Computed values

When Sc<sub>5</sub>Cu<sub>4</sub>Zn [#123] is calculated with r²SCAN, the volume is 17.3 Å³/atom.
When NaAlSn<sub>2</sub>F<sub>8</sub> [#2] is calculated with r²SCAN, the volume is 15.2 Å³/atom.
When NiPtAl<sub>12</sub> [#2] is calculated with PBEsol, the volume is 15.2 Å³/atom.
We ran r²SCAN+rVV10 on SnSiSe<sub>3</sub> [#162] and found that its volume is 25.6 Å³/atom.
When PdPt3In4 [R3] is calculated with r²SCAN, the volume is 17.9 Å³/atom.
When Be<sub>2</sub>SnPbAs<sub>4</sub> [#82] (at 4 GPa) is calculated with PET-MAD-S 1.6 (machine-learned potential), the volume is 21.6 Å³/atom.
We ran optB86b-vdW on Ti2Ru2NiCuAl2 [P-4m2] and found that its volume is 13.5 Å³/atom.
We ran r²SCAN+rVV10 on Ca2ZnSb [Amm2] and found that its volume is 27.5 Å³/atom.
When Fr<sub>3</sub>BeH<sub>5</sub> [#140] is calculated with r²SCAN, the volume is 23.1 Å³/atom.
When Ir5Al [P4/mmm] is calculated with LDA, the volume is 14.3 Å³/atom.
We ran r²SCAN+rVV10 on TaSe5 [P21] (no spin) and found that its volume is 26.6 Å³/atom.
When BaSbO<sub>2</sub>Cl [#63] is calculated with r²SCAN, the volume is 21.1 Å³/atom. Experimentally, BaSbO2Cl (Cmcm) has a volume of 20.63 Å³/atom (diffraction).
When C<sub>8</sub>H<sub>9</sub>N<sub>3</sub>O<sub>2</sub> [#2] is calculated with r²SCAN+rVV10, the volume is 8.7 Å³/atom. As measured, it has a volume of 9.11 Å³/atom (120 K, diffraction).
We ran r²SCAN on LaAu<sub>2</sub>ZnAl [#119] and found that its volume is 21.0 Å³/atom.
We ran PBEsol on Cs<sub>2</sub>K<sub>2</sub>OAt<sub>2</sub> [#139] and found that its volume is 40.7 Å³/atom.
When RbNa<sub>2</sub>NpI<sub>6</sub> [#146] is calculated with r²SCAN+U, the volume is 44.2 Å³/atom.
We ran r²SCAN on NaPm(SeO<sub>4</sub>)<sub>2</sub> [#119] and found that its volume is 13.9 Å³/atom.
We ran r²SCAN on rhombohedral nickel carbide and found that its volume is 9.6 Å³/atom.
We ran PBEsol on NaAlSi [#129] (-1% biaxial strain in the (001) plane) and found that its volume is 20.2 Å³/atom. Experimentally, unstrained NaAlSi (P4/nmm) has a volume of 21.03 Å³/atom (diffraction).
When W<sub>3</sub>Nb [#25] is calculated with HSE06, the volume is 16.5 Å³/atom.
When La<sub>2</sub>Pt<sub>2</sub>Sb [#127] is calculated with r²SCAN, the volume is 24.8 Å³/atom.
We ran r²SCAN on X2-scandium oxyorthosilicate [#15] (-0.75% biaxial strain in the (001) plane) and found that its volume is 11.7 Å³/atom.
We ran PET-MAD-S 1.6 (machine-learned potential) on HfIr<sub>2</sub>Cu [#123] and found that its volume is 15.0 Å³/atom.
We ran HSE12 on Sc2GaAlN4 [P4/mmm] (at 3 GPa) and found that its volume is 10.1 Å³/atom.